the potassium copper sulfide KCu3S2 (space group C2/m, no. 12) was studied in r2SCAN meta-GGA, where its shear modulus μ equals 22 GPa and its E-modulus equals 57 GPa.

Within r²SCAN+rVV10, the magnesium mercury zinc selenide MgHg2ZnSe4 (space group I-4, no. 82) is found to have a bulk modulus B of 56 GPa.

Cl_S (site 1 of 4) in ZnCd5S4Se2 (space group P1, no. 1) (1 in 8) was studied in r²SCAN+D3(BJ)-ATM+SOC (remark: doubtful: it includes the strain energy of another functional's geometry), where its energy of substitution equals 0.91 eV.

Measurements on Bi2WO6 (Pca21) find a density of 9.5 g/cm³ and a formation enthalpy of -1441 kJ/mol, or -1.659 eV/atom (oxide-melt solution calorimetry). the bismuth tungsten oxide Bi2WO6 (space group Aea2, no. 41) was studied in r2SCAN meta-GGA, where its energy above the convex hull equals 0.0 meV atom⁻¹, its cohesive energy of the solid equals 5.13 eV per atom, its mass density equals 9.23 g/cc and its formation enthalpy with spin-orbit coupling equals -1.732 eV per atom.

When SbAs3S4F6 (Pbcm) is measured, the volume is 21.02 Å³/atom (diffraction). SbAs3S4F6 (space group Pbcm, no. 57) was studied in r²SCAN+rVV10, where its atomic volume equals 20.1 Å^3/atom.

amorphous ZrNbB (atomic ratio Zr:Nb:B = 67:11:22) was studied in r2SCAN meta-GGA (remark: a learned potential made the glass; not converged), where its Seebeck coefficient at 300 K equals 2.6 uV/K.

AlGaIn2P3Sb (space group Cm, no. 8) (-2% biaxial strain in the (001) plane) was studied in HSE06 hybrid DFT, where its longest center-to-vertex distance in the Al coordination polyhedron equals 2.587 Å and its relative change in the (001) interplanar spacing equals 1.940 %.

the strontium scandium aluminum sulfide Sr2ScAlS5 (space group Cmc21, no. 36) was studied in r2SCAN meta-GGA, where its Sr phonon band center equals 112 1/cm, its Sc phonon band center equals 211 1/cm, its Al phonon band center equals 325 1/cm and its S phonon band center equals 231 1/cm.

Within r2SCAN meta-GGA, the chromium aluminum gallium boride Cr6Al2GaB6 (space group C2/m, no. 12) (+1% biaxial strain in the (100) plane) is found to have a lattice parameter a of 6.514 Å, a cell length b of 11.09 Å, a c of 4.166 Å, a mass density of 5.841 g/cc, a mean distance to the closest neighbouring atom of 2.016 Å and a d_min(Al–first shell) of 2.272 Å.

Within r²SCAN+rVV10, Sb(0001) on a TaB(101) (CrB structure) substrate is found to have a work of separation of 1.50 J/m2, an effective work of adhesion min(W_sep, 2γ_metal) of 0.60 J/m2, a wetting angle θ of 0 ° and an interlayer distance at the interface of 1.88 Å.

Within r2SCAN meta-GGA, intermetallic Y2PtCu3 (space group Pmm2, no. 25) is found to have an ε″ (interband, 0.5 eV) of 74, an ε″ (interband, 0.75 eV) of 50, an ε″ (interband, 1 eV) of 38, an ε″ (interband, 1.25 eV) of 28, an ε″ (interband, 1.5 eV) of 18 and an ε″ (interband, 2 eV) of 9.2.

intermetallic BaAlSn3 (space group I4mm, no. 107) was studied in r2SCAN meta-GGA, where its unscreened intraband plasma energy equals 5.53 eV, its lowest unscreened intraband plasma energy over electric-field directions equals 1.56 eV, its ħω of the lowest plasmon equals 11.74 eV, its solar-weighted absorptance of an optically thick sample equals 38 %, its VLT (10 nm film) equals 19 % and its energy width ΔE of the hyperbolic window equals 0.62 eV.

Within r²SCAN+rVV10 with HSE06 band edges, Cr_Ti in lead titanium oxide Pb2Ti3O8 (space group C2/m, no. 12) (site 4h at 0 0.26 0.5, in the growth that favours it most) is found to have a defect formation energy at the valence band maximum (q = -1) of 1.09 eV.

Within r2SCAN meta-GGA, Al4PAsSb2 (space group R3m, no. 160) (+1.2% shear strain between [1-100] and [11-20]) is found to have a computed E_g^dir of 0.876 eV.

Within r2SCAN meta-GGA, intermetallic Sc6NiSn2 (space group P-62m, no. 189) is found to have a resistivity × MFP, worst axis of 65.4 ×10⁻¹⁶ Ω m² and a charge-current spin polarization P_j of 30 %.

A random alloy of Mg0.75Mn0.25CuSb (space group F-43m) was studied in r2SCAN meta-GGA, where its heat of mixing equals 2.2 meV atom⁻¹, its mixing enthalpy interaction parameter equals 0.035 eV per shared site, its mass density equals 6.17 g/cc and its deviation from Vegard's law, (V − V_Vegard)/V_Vegard equals 0.0 %.

Pt4Cu3Sb (space group I4/mmm) was studied in r2SCAN meta-GGA, where its Pt 5d PDOS at E_F (states/eV/Pt atom) equals 0.28, its Cu 3d PDOS at E_F (states/eV/Cu atom) equals 0.15, its Sb 5s PDOS at E_F (states/eV/Sb atom) equals 0.072 and its Sb 5p PDOS at E_F (states/eV/Sb atom) equals 0.27.

Within HSE06 + spin-orbit coupling, intermetallic RhBi2 (space group P21/c, no. 14) is found to have an intrinsic carrier conc. (T = 300 K) of 5.8e+19 per cm³, an intrinsic carrier conc. (T = 600 K) of 1.3e+20 per cm³ and an intrinsic carrier conc. (T = 900 K) of 2.5e+20 per cm³.

Within r²SCAN+rVV10, the cesium cobalt palladium sulfide Cs2CoPd2S4 (space group Fmmm, no. 69) is found to have an enthalpy of formation of -0.87 eV per atom.

Within r2SCAN meta-GGA, Ba2As6O11 (space group P1) is found to have a shear modulus μ of 18.1 GPa, an E-modulus of 45.5 GPa, a Poisson ratio (ν) of 0.26, a mass density of 4.65 g/cc, a bulk modulus of 26.2 GPa and a universal elastic anisotropy (A_U) of 1.6.

the scandium molybdenum oxide Sc2MoO6 (space group I-42m, no. 121) was studied in HSE06 hybrid DFT, where its mass density equals 4.281 g/cc, its mean distance to the closest neighbouring atom equals 1.923 Å, its lattice parameter a equals 3.873 Å, its c equals 14.58 Å and its mean bond length between the Sc site and its 6 nearest neighbours equals 2.138 Å.

Within r²SCAN+rVV10, Pb(001) on an Al-terminated Ti2AlC(0001) (211 MAX structure) substrate is found to have a work of separation of 1.13 J/m2, an effective work of adhesion min(W_sep, 2γ_metal) of 0.933 J/m2, a wetting angle θ of 0 ° and an interlayer distance at the interface of 2.52 Å.

Within WC, Al2Ga4N3As3 (space group R3, no. 146) is found to have a near-Fermi-level density of states (DOS, window half-width ≈ 0.4 eV) of 0.150 states/eV per atom.

PdGaTeO6 (space group C2/c) (at 600 K) was studied in r2SCAN meta-GGA, where its force from third-order IFCs as % of that from second-order IFCs at classical thermal displacements equals 20, its percent 4-phonon contribution to τ⁻¹ of heat-carrying phonons equals 6 and its tunnelling contribution as a percentage of thermal conductivity equals 8.

ZnNbF6 (space group Pnma) was studied in r²SCAN+rVV10 (remark: the magnetic order is undecided), where its largest atom-resolved magnetic moment equals 0.50 μB, its saturation magnetisation μ_0M_s equals 0.00 T and its E(lowest non-FM order) − E(FM) equals 0.0 meV per magnetic atom.

Within r2SCAN meta-GGA, the zinc indium aluminum selenide ZnInAlSe4 (space group I-4, no. 82) is found to have a powder SHG coefficient of 23.4 pm/V, a maximum second-order NLO coefficient d for co-polarized fundamental and SH waves of 31.9 pm/V and a Miller's delta of 0.153 pm/V.

Within HSE06 hybrid DFT, Cr2CdSe3S (space group Imm2, no. 44) is found to have a computed E_g (direct) of 1.70 eV.

Within r2SCAN meta-GGA, Y2SiO7C (space group P-1, no. 2) (at 600 K) is found to have a κ_lat of 2.5 W/m·K, a phonon thermal conductivity of the isotopically pure crystal of 2.5 W/m·K, a phonon thermal conductivity κ_ph in grains of size 100 nm of 2.2 W/m·K, a phonon thermal diffusivity of 0.81 mm²/s, a constant-volume heat capacity of 3.12 MJ/(m³ K) and a heat-capacity-weighted anharmonic linewidth (% of frequency) of 3.2.

Fe13Ir3 (space group P4/mmm) was studied in SevenNet-l3i5 (machine-learned potential), where its enthalpy of formation equals -0.02 eV per atom.

the magnesium aluminum oxide MgAl10O16 (space group R3m, no. 160) was studied in r2SCAN meta-GGA, where its shear modulus μ equals 113 GPa and its E-modulus equals 288 GPa.

Within r²SCAN+rVV10, Mg2Si(110) with a La2Zr2O7(110) overlayer is found to have a work of separation of 0.83 J/m2, a shortest interatomic distance across the interface of 1.95 Å and an interface dipole potential of -1.17 eV.

CsRbSr2P2 (space group P4mm) was studied in vdW-DF3-opt1, where its direction-averaged hole mass m_h (harmonic mean) equals 0.739 m_0.